Simulation summary

r2SCAN meta-GGA run on Y₃RhIrPtZn₃ in P6̄ finished: permittivity at 633 nm (ε1) = -4.4, permittivity at 633 nm (ε2) = 16
r2SCAN meta-GGA run on MnIn2Cr2S6 in C2/m (remark: metallic, and in good metals electrons carry most of the heat) finished: bulk over shear modulus = 1.80, longitudinal sound speed = 5.17 km/s, transverse sound speed = 2.92 km/s, mean sound speed = 3.25 km/s, Debye temperature = 360 K, minimum lattice thermal conductivity = 0.85 W/(m K)
r2SCAN meta-GGA run on Ba₂PtO₃(101) surface in Immm, top layer Ba, then O (remark: The ionisation energy lies outside the usual range, so it may be wrong) finished: surface energy = 0.86 J/m²
HSE06 hybrid DFT run on a-Y₂O₃, Au-on-Y substitution (Au(Y)), mean over sites (remark: this method failed its lab check; a learned potential made the glass) finished: effective correlation energy U (charge -1) = -0.56 eV
r²SCAN+U run on Sr₂BiPuO₆ in C2/m finished: largest spin moment within a sphere = 2.84 μB
r²SCAN+U run on Ge₃MoF₉ in Cc finished: site moments (Mo) = 1.69 μB
rVV10 run on 1T-CrTe2 in P-3m1 finished: net moment = 0.82 μB per atom [expt.: saturation moment per atom = 0.5667 μB]
r2SCAN meta-GGA run on SrGa₂As₂O₇ in R32 finished: volume = 16.2 Å³ per atom
r2SCAN meta-GGA run on Zr₂As in I4/mmm finished: absorption of a small sphere in water (400 to 700 nm) = 18 μm²/μm³, absorption of a small sphere in water (700 to 1350 nm) = 4.8 μm²/μm³
r2SCAN meta-GGA run on LaScB₁₂ in P4/mmm finished: mean Bader basin volume (La) = 19.4 Å³, mean Bader basin volume (Sc) = 12.7 Å³, mean Bader basin volume (B) = 8.9 Å³
r²SCAN+rVV10 run on Fr₂GdAgCl₆ in Fm3̄m finished: site moments (Gd) = 6.94 μB
r2SCAN meta-GGA run on Hf₄TlInC₂ in P6̄m2 finished: absorption of a small sphere in water (400 to 700 nm) = 15 μm²/μm³, absorption of a small sphere in water (700 to 1350 nm) = 5.3 μm²/μm³
r²SCAN + SOC run on Cs2Nb3O5Cl7 in C2/c finished: valence spin splitting = 0.00 meV, valence spin splitting coefficient α = 0.00 eV Å, conduction spin splitting = 0.00 meV, conduction spin splitting coefficient α = 0.00 eV Å
r²SCAN+rVV10 run on a-Si:H (90 at.% Si and 10 at.% H, density 2.382 g/cm³) (remark: a learned potential made the glass) finished: Cahill-Pohl minimum thermal conductivity at 300 K = 1.1 W/(m K), Cahill-Pohl minimum thermal conductivity at high temperature = 1.4 W/(m K), longitudinal speed of sound = 7.77 km/s, transverse speed of sound = 4.37 km/s
r2SCAN meta-GGA run on CaPd₅Au₂ in I4/mmm finished: field gradient Vzz (Ca) = 0.32 ×10²¹ V/m², field gradient's asymmetry (Ca) = 0.00, quadrupole coupling size (Ca) = 0.311 MHz, highest NQR line (Ca) = 0.067 MHz
r2SCAN meta-GGA run on Si in C2/m finished: mean electron mass = 0.29 electron masses [expt.: Si (phase not stated): electron mass = 0.19 m_e (lowest value of the anisotropic mass)]